Simulation summary

When Ba3As2O8 (R-3m) is calculated with DSH+SOC, the calculated direct band gap is 8.452 eV. Measurements on HfSe2 (1T, P-3m1) at ambient pressure find a smallest direct gap of 2.02 eV (reflectivity). We ran sX-LDA on HfSe₂ (R-3m, No. 166) (at 4 GPa) and found that its calculated direct band gap is 1.596 eV.